Task: estimate the HSE06 result for Li2SiSrTe4 (I-42m).
Answer: theoretical band gap 1.32 eV

Task: estimate the DD-RSH-CAM result for Cs2I4Se (I4/mmm).
Answer: theoretical band gap 3.59 eV

Q: What does HSE06 give for Cd2MgSe3 (Imm2)?
A: The theoretical band gap is 2.12 eV.

Task: estimate the HSE06 result for KO3PdSm (C2/m) (remark: 4f levels left out).
Answer: theoretical band gap 2.41 eV

Task: estimate the HSE06 result for Ba2Cl6Sr (P-62m) (strained +1.5% in shear between [1-100] and [0001]).
Answer: theoretical band gap 5.61 eV

Q: What does HSE06 give for GeNiZn (Imma)?
A: The theoretical band gap is 0.00 eV.

Task: estimate the HSE06 result for F6Na2Rh (P4_2/mnm).
Answer: theoretical band gap 2.40 eV

Q: What does HSE06 give for PdS4Sb2 (P2_1/c)?
A: The theoretical band gap is 1.41 eV.

Q: What does DD-r2SCANH+SOC give for BrI3O4Y4 (Cm)?
A: The theoretical band gap is 5.05 eV.

Q: What does r2SCAN give for LaO8PaSi2 (I-4m2)?
A: The theoretical band gap is 3.18 eV.

Q: What does HSE06 give for AgAsBa (I4_1md)?
A: The theoretical band gap is 0.55 eV.

Task: estimate the HSE06 result for Na2Mn2TiTe6 (C2/m).
Answer: theoretical band gap 0.00 eV

Task: estimate the HISS result for the (110) surface plane of AgAt (F-43m) (7.0 Å slab).
Answer: theoretical band gap 2.66 eV

Q: What does HSE06 give for CuLa3Se7Sn (P6_3) (+1.2% (0001) biaxial strain)?
A: The theoretical band gap is 2.30 eV.

Q: What does HSE06 give for Y2InCu3O6 (C2/m) (at 12 GPa)?
A: The theoretical band gap is 3.52 eV.

As measured, MgNb2O6 (Pbcn) has an optical gap of 4.2 eV (single crystal, 15 K, optical absorption edge).
Q: What does HSE06 give for MgNb2O6 (Pbcn)?
A: The theoretical band gap is 5.30 eV.

Q: What does TPSS give for GaO4Sr2 (I4/mmm)?
A: The theoretical band gap is 0.00 eV.

Measurements on RbSc(SeO3)2 (P63mc) find an optical gap of 4.9 eV (298 K, UV-vis diffuse reflectance).
Q: What does vdW-DF2 give for RbSc(SeO3)2 (P63mc)?
A: The theoretical band gap is 3.87 eV.

Q: What does r2SCANh give for Ti3V10O16 (R-3m)?
A: The theoretical band gap is 1.42 eV.

Q: What does M05 give for Al4As4SZn (R3m)?
A: The theoretical band gap is 3.10 eV.

Task: estimate the LDA result for CsMgP (P4/nmm).
Answer: theoretical band gap 1.24 eV

Task: estimate the HSE06 result for ordered GaP0.8Sb0.2 (R3m) (under 3 GPa).
Answer: theoretical band gap 0.69 eV

Q: What does HSE06 give for the (100) surface plane of Al7Ga5 (C2/m) (6.6 Å slab)?
A: The theoretical band gap is 0.00 eV.

Task: estimate the HSE06 result for Br6KSmSr (P-31c) (remark: 4f levels left out).
Answer: theoretical band gap 5.50 eV